monoclinic CrNpOS2 [C2/m, no. 12] by r2SCAN → mean Bader basin volume (Cr) 9.5 Å³, mean Bader basin volume (Np) 18.3 Å³, mean Bader basin volume (O) 11.3 Å³, mean Bader basin volume (S) 21.9 Å³
a-Al28.57Mg14.29O57.14 (at.%), C_O defect, average over sites by HSE06 (remark: this method failed its lab check; a learned potential made the glass) → effective correlation energy U (charge +1) 0.44 eV, effective correlation energy U (charge 0) 0.15 eV, effective correlation energy U (charge -1) 0.80 eV
monoclinic Ag5Si2S7 [Cc, no. 9] by r2SCAN → electrons per atom (filled shells, Ag 4d) 9.8, band centre from the Fermi level (filled shells, Ag 4d) -3.07 eV, electrons per atom (filled shells, Si 3p) 2.2, electrons per atom (filled shells, S 3p) 4.8, band centre from the Fermi level (filled shells, S 3p) -3.05 eV
K2Na2TiTe4 [C222] by HSE06 (remark: without LO-TO splitting) → highest zone-center phonon frequency 292 cm-1
alpha-TiCr2, (211) face, NM calculation by r2SCAN → surface energy 3.3 J/m2
monoclinic yttrium oxyorthogermanate (20-1) on top of cubic silicon(110) by r²SCAN+rVV10 with HSE06 band edges → valence offset (film less substrate) -3.93 eV, conduction offset (film less substrate) 0.813 eV
monoclinic AgHg2InSe3S [Cm, no. 8] by r²SCAN+SOC → formation energy -0.4 eV/atom
monoclinic AlNS2Cl6 [P21/m, no. 11] by r²SCAN+rVV10 → hole mass (along b) 4.7 m_e, hole mass (at 10° from a) 6.1 m_e, hole mass (at 10° from the normal to the ab plane) 23 m_e
tetragonal SrPdCuSb2 [I-4m2, no. 119] by r2SCAN → quadrupole coupling size (Cu) 2.79 MHz, highest NQR line (Cu) 1.40 MHz, field gradient Vzz (Sb) 22.5 ×10²¹ V/m², field gradient's asymmetry (Sb) 0.01, quadrupole coupling size (Sb) 295 MHz, highest NQR line (Sb) 88.5 MHz
thiourea (CH4N2S) [Pnma, no. 62] by HSE06+D3 (remark: doubtful: the cell may not be fully relaxed) → lattice constant c 5.477 Å; vs observed: a = 7.657, b = 8.588, c = 5.485 Å (diffraction, on the paper's own axes)
orthorhombic LaZnGa4 [Cmcm, no. 63] by r2SCAN → plasma frequency 5.15 eV, rms Fermi velocity 7.38 ×10⁵ m/s, resistivity times mean free path 14.8 ×10⁻¹⁶ Ω m², lowest plasma frequency 4.87 eV, highest plasma frequency 5.30 eV, resistivity times mean free path along best axis 14.1 ×10⁻¹⁶ Ω m²
tetragonal Sr2Pt4SnBi3 [P-4m2, no. 115] by r²SCAN+rVV10 → electrons per atom (filled shells, Pt 5d) 9.2, band centre from the Fermi level (filled shells, Pt 5d) -3.29 eV, electrons per atom (filled shells, Sn 5s) 1.6, band centre from the Fermi level (filled shells, Sn 5s) -7.62 eV, electrons per atom (filled shells, Sn 5p) 2.9, band centre from the Fermi level (filled shells, Sn 5p) -3.20 eV
L21 Ru2TiGe, at 300 kelvin by r2SCAN → median free path (heat carriers) 29 nm, median speed (heat carriers) 2.8 km/s, median lifetime (heat carriers) 11 ps
Zr3Al [P63/mmc] by r2SCAN → volume 21 Å³/atom; vs observed: Zr3Al (Pm-3m): volume = 21.18 Å³/atom (diffraction)
rock-salt NbC [Fm-3m] by r2SCAN → mean linear thermal expansion (100 K) 3.4 ppm/K, mean linear thermal expansion (200 K) 5.5 ppm/K, mean linear thermal expansion (300 K) 6.7 ppm/K, mean linear thermal expansion (400 K) 7.4 ppm/K, mean linear thermal expansion (500 K) 7.7 ppm/K, mean linear thermal expansion (700 K) 8.1 ppm/K; vs observed: linear thermal expansion coefficient = 7.02 10⁻⁶/K (NaCl type, 273 to 1273 K)
MgHg2S3 [Cmc21], Fe on Mg's site by HSE06 → transition level above valence band (+1/0) 0.86 eV, transition level below conduction band (+1/0) 0.89 eV